{"compound": "Hf₀.₁₆₆₇Si₀.₁₆₆₇O₀.₆₆₆₇ glass", "system": "substitutional Gd impurity at the Hf site (GdHf), site-averaged, E_F at VBM, referenced to hcp Gd and hcp Hf", "method": "r²SCAN", "remark": "the same calculation in HSE06 failed its lab check; a learned potential made the glass", "ΔE_f (charge state 0) [eV]": 2.56, "ΔE_f (charge state -1) [eV]": 3.04}
{"compound": "hexagonal FeGe", "space_group": "P6/mmm", "system": "-1.2% strain applied along the [1-100] axis", "method": "HSE", "volume [Å³ per atom]": 15.5, "experiment": "unstrained FeGe (P213): volume 12.89 Å³/atom (diffraction)"}
{"compound": "Ti₂BiS", "space_group": "R3m", "method": "r²SCAN", "imaginary part of the dielectric constant due to interband transitions at 0.5 eV": 37, "imaginary part of the dielectric constant due to interband transitions at 0.75 eV": 34, "imaginary part of the dielectric constant due to interband transitions at 1 eV": 39, "imaginary part of the dielectric constant due to interband transitions at 1.25 eV": 33, "imaginary part of the dielectric constant due to interband transitions at 1.5 eV": 28, "imaginary part of the dielectric constant due to interband transitions at 2 eV": 21}
{"compound": "SiC(100) (F-43m)/SnO₂(100) junction, lattice match 2", "method": "r2SCAN+rVV10", "work per unit area to separate the interface into two free surfaces [J/m²]": 3.43, "d_min (film–substrate) [Å]": 1.49, "interface dipole barrier [eV]": 0.645}
{"compound": "Sr₅Ga₅Bi", "space_group": "P-6m2", "method": "r²SCAN", "Bader partial charge averaged over Sr sites [e]": 1.26, "Bader partial charge averaged over Ga sites [e]": -0.84, "Bader partial charge averaged over Bi sites [e]": -2.08}
{"compound": "TiMnFe₄", "space_group": "F-43m", "system": "double counting: fixed, bands: r2scan, kelvin: 600", "method": "r2SCAN+DMFT at 600 K with a fixed double counting", "relative DMFT spectral weight of the magnetic ions at the poorer gap edge (taken as 0 for no gap or a gap set by a wide band) [%]": 0.00, "average long-lived magnetic moment of the Mn atoms from DMFT [μ_B]": 3.41}
{"compound": "Ag3Te2Se", "space_group": "Immm", "method": "r²SCAN", "unscreened free-electron (Drude) plasma energy [eV]": 6.19, "minimum unscreened plasma energy over polarizations [eV]": 5.76, "lowest plasmon energy ħω_pl [eV]": 2.59, "width of the transparency window above the plasmon [eV]": 0.53, "localized surface plasmon resonance quality factor −ε_1/ε_2 at 633 nm": 6.6, "solar-weighted absorptance of an optically thick sample [%]": 22}
{"compound": "K₂DyTmSe₄", "space_group": "P2/m", "method": "r2SCAN+rVV10", "effective hole mass parallel to a [m_0]": 0.49, "effective hole mass parallel to b [m_0]": 0.49, "effective mass of holes along c* [m_0]": 3.0}
{"compound": "NaLiBe₂Sb₂", "space_group": "P-3m1", "method": "PET-OMat-S (machine-learned potential)", "incompressibility [GPa]": 36}
{"compound": "ZrMo₂O₈", "space_group": "P-3m1", "method": "HSE", "calculated E_g^dir [eV]": 4.69, "calculated band gap with SOC [eV]": 4.58}
{"compound": "Cu2WO4", "space_group": "P-1", "system": "Mg on Cu's site, site 2i at 0.22 0.7 0.4, in the growth that favours it most", "method": "r2SCAN with HSE06 band edges", "remark": "further charges may be stable", "formation energy at the VBM for charge state +1 [eV]": 0.28, "formation energy at the VBM for charge state 0 [eV]": 1.95, "formation energy at the VBM for charge state -1 [eV]": 4.83}
{"compound": "Na₂PbVBr₆", "space_group": "R3", "method": "r2SCAN+U+rVV10", "effective density of states in the valence band at 300 K [cm^-3]": 4.5e+20, "ΔE to next VB (same spin) [eV]": 0.03, "energy separation between the spin-up and spin-down valence-band maxima [eV]": 1.16}
{"compound": "zinc-blende InP", "space_group": "F-43m", "system": "N on P's site next to P on In's site", "method": "HSE", "total magnetization for charge state q = +2 [μ_B]": 0, "total magnetization for charge state q = 0 [μ_B]": 0}
{"compound": "WSeS on In2Se3-oct", "method": "r2SCAN+rVV10 with HSE06 band edges", "remark": "this method failed a lab check: barrier for holes", "valence band offset of In₂Se₃-oct with respect to WSeS [eV]": -0.867}
{"compound": "K₄La₃ScTe₈", "space_group": "R-3m", "method": "r2SCAN+rVV10", "E_above_hull [meV atom⁻¹]": 21, "cohesive energy E_c [eV/atom]": 4.20, "volumetric mass density [g/cc]": 4.61, "ΔE_f with SOC [eV/atom]": -1.653}
{"compound": "Ca(NH3)(H5BN)2", "space_group": "P21/c", "method": "r2SCAN+rVV10", "shear modulus of elasticity [GPa]": 7.4, "Young modulus [GPa]": 19.3, "Poisson ratio": 0.31, "volumetric mass density [g/cc]": 1.25, "bulk modulus (K) [GPa]": 16.1, "universal anisotropy index A^U": 0.24}
{"compound": "BaInGaF₆", "space_group": "P3m1", "system": "substitutional O impurity at the F site (OF), crystallographic site 3d, (x, y, z) = (0.83, 0.17, 0.47)", "method": "r2SCAN with HSE06 band edges", "ZPL (e⁻ capture at q = 0) [eV]": 3.40, "Franck–Condon shift for electron capture at charge 0 [eV]": 1.77, "average phonon energy for electron capture in charge state 0 [meV]": 38, "Huang–Rhys factor S (lower bound, electron capture, q = 0)": 46.8, "classical barrier for nonradiative electron capture in the 0 charge state [eV]": 0.38, "photoluminescence peak energy for radiative recombination of a conduction-band electron with the defect in charge state 0 [eV]": 1.63}
{"compound": "B₄N₂PAs", "space_group": "R3m", "method": "GGA-PBEsol", "Debye temperature from elastic constants [K]": 912.1}
{"compound": "Ti₂FeB₂", "space_group": "Cmmm", "method": "r²SCAN", "real part of the dielectric constant at a wavelength of 633 nm": 3.1, "imaginary dielectric function ε_2(633 nm)": 21}
{"compound": "La₃ScNi₃Pt", "space_group": "Pmm2", "method": "r²SCAN", "shear modulus of elasticity [GPa]": 19, "Young modulus [GPa]": 52}
{"compound": "SrBi₂O₄", "space_group": "C2/m", "system": "O interstitial (Oᵢ)", "method": "r2SCAN+rVV10 with HSE06 band edges", "ZPL position for hole capture by a center of charge -1 [eV]": 1.90, "Franck–Condon shift for hole capture at charge -1 [eV]": 0.89, "mean phonon energy ħω for hole capture at q = -1 [meV]": 49, "lower bound to the Huang-Rhys S factor for hole capture at a centre in charge state -1": 18.1}
{"compound": "BaCaZnSb₂", "space_group": "Cmc2₁", "system": "600 K", "method": "r2SCAN+rVV10", "median mean free path of heat-carrying phonons [nm]": 8.8, "κ-weighted median phonon speed [km s⁻¹]": 1.8, "median relaxation time τ of the heat carriers [ps]": 4.4}
{"compound": "Cd₄S₂SeTe", "space_group": "P3m1", "method": "r²SCAN", "min. optical phonon freq. at Γ (imag. as negative) [cm-1]": 24.31, "κ_l,avg (300 K) [W m-1 K-1]": 3.929, "κ_lat ⊥ c at 300 K [W m-1 K-1]": 4.287, "c-axis lattice thermal conductivity at 300 K [W m-1 K-1]": 3.212, "directionally averaged lattice thermal conductivity at 300 K without isotope scattering [W m-1 K-1]": 3.995}
{"compound": "Sr₄Cu₂O₇", "space_group": "P2₁/c", "system": "substitutional N impurity at the O site (NO), Wyck. 2a, frac. coords. 0 0 0", "method": "r2SCAN with HSE06 band edges", "unpaired-electron count n_unp at a net charge of +2": 1, "unpaired-electron count n_unp at a net charge of +1": 0.00, "unpaired-electron count n_unp at a net charge of 0": 1}